According to G0W0@r²SCAN, O'3-sodium nickel oxide in C2/m, No. 12 (start: r²SCAN) has a QP gap E_g from r2SCAN-based G0W0 of 1.13 eV, a smallest same-spin direct gap from G0W0 on top of r²SCAN of 1.43 eV, a spin splitting of the conduction band edge (r2SCAN+G0W0) of 0.00 eV and a spin splitting ΔE_VBM (G₀W₀/r²SCAN) of 0.00 eV.
In experiments on Sr2NiWO6 (I4/m), the optical gap is 3.17 eV (from a Tauc plot for direct transitions, at room temperature, by diffuse reflectance, on a powder). At the G0W0@r²SCAN level, Sr2NiWO6 in I4/m (start: r²SCAN) shows a QP gap E_g from r2SCAN-based G0W0 of 3.76 eV, a smallest same-spin direct gap from G0W0 on top of r²SCAN of 3.84 eV, a spin splitting of the conduction band edge (r2SCAN+G0W0) of 0.00 eV and a spin splitting ΔE_VBM (G₀W₀/r²SCAN) of 0.00 eV.